Simulation summary

c-Na3SbS4
functional: r2SCAN+rVV10
wavenumber of the lowest optical phonon at the Γ point: 63 cm⁻¹
wavenumber of the highest vibrational mode at the Brillouin zone center with TO–LO splitting: 400 cm⁻¹
mean polar phonon frequency: 78 cm⁻¹

LiBiS2 (I41/amd)
functional: r2SCAN+rVV10
wavenumber of the lowest optical phonon at the Γ point: 38 cm⁻¹
wavenumber of the highest vibrational mode at the Brillouin zone center with TO–LO splitting: 313 cm⁻¹

high-temperature monoclinic BiPO4
functional: r2SCAN+D4
wavenumber of the lowest optical phonon at the Γ point: 50 cm⁻¹
wavenumber of the highest vibrational mode at the Brillouin zone center with TO–LO splitting: 1167 cm⁻¹
smallest principal static dielectric constant: 9.54

AlB2 (P6/mmm)
functional: PBEsol
wavenumber of the lowest optical phonon at the Γ point: 298 cm⁻¹
maximum zone-center phonon frequency without the nonanalytic correction: 976 cm⁻¹
experimental value: highest zone-centre phonon = 980 cm⁻¹ (hexagonal AlB2-type, Raman scattering)

Sr(N3)Cl (P2_1/m)
functional: r2SCAN+rVV10
wavenumber of the lowest optical phonon at the Γ point: 84 cm⁻¹
wavenumber of the highest vibrational mode at the Brillouin zone center with TO–LO splitting: 2229 cm⁻¹

CsI2Br (Pnma)
functional: r2SCAN+rVV10
wavenumber of the lowest optical phonon at the Γ point: 28 cm⁻¹
wavenumber of the highest vibrational mode at the Brillouin zone center with TO–LO splitting: 178 cm⁻¹

SbSeI (C2/m)
functional: r2SCAN+rVV10
wavenumber of the lowest optical phonon at the Γ point: 42 cm⁻¹
wavenumber of the highest vibrational mode at the Brillouin zone center with TO–LO splitting: 218 cm⁻¹

Na2CuP (Cmcm)
functional: r2SCAN+rVV10
wavenumber of the lowest optical phonon at the Γ point: 109 cm⁻¹
wavenumber of the highest vibrational mode at the Brillouin zone center with TO–LO splitting: 400 cm⁻¹

Na3AlF6 (P21/c)
functional: r2SCAN+rVV10
wavenumber of the lowest optical phonon at the Γ point: 89 cm⁻¹
wavenumber of the highest vibrational mode at the Brillouin zone center with TO–LO splitting: 689 cm⁻¹

K3SiF7 (P4/mbm)
functional: r2SCAN+rVV10
wavenumber of the lowest optical phonon at the Γ point: 37 cm⁻¹
wavenumber of the highest vibrational mode at the Brillouin zone center with TO–LO splitting: 805 cm⁻¹

Li2Si4O9 (P2)
functional: r2SCAN+rVV10
wavenumber of the lowest optical phonon at the Γ point: 73 cm⁻¹
wavenumber of the highest vibrational mode at the Brillouin zone center with TO–LO splitting: 1211 cm⁻¹

PbBrCl3 (P2_1/m)
functional: r2SCAN+rVV10
wavenumber of the lowest optical phonon at the Γ point: 24 cm⁻¹
wavenumber of the highest vibrational mode at the Brillouin zone center with TO–LO splitting: 332 cm⁻¹

KB2PO6 (Cc)
functional: r2SCAN+rVV10
wavenumber of the lowest optical phonon at the Γ point: 62 cm⁻¹
wavenumber of the highest vibrational mode at the Brillouin zone center with TO–LO splitting: 1464 cm⁻¹

LiBi3S5 (C2/m)
functional: r2SCAN+rVV10
wavenumber of the lowest optical phonon at the Γ point: 19 cm⁻¹
wavenumber of the highest vibrational mode at the Brillouin zone center with TO–LO splitting: 378 cm⁻¹

Rb2CaCl4 (I4/mmm)
functional: r2SCAN+rVV10
wavenumber of the lowest optical phonon at the Γ point: 30 cm⁻¹
wavenumber of the highest vibrational mode at the Brillouin zone center with TO–LO splitting: 353 cm⁻¹
mean polar phonon frequency: 33 cm⁻¹

KSnTaS5 (P1)
functional: r2SCAN+rVV10
wavenumber of the lowest optical phonon at the Γ point: 41 cm⁻¹
wavenumber of the highest vibrational mode at the Brillouin zone center with TO–LO splitting: 448 cm⁻¹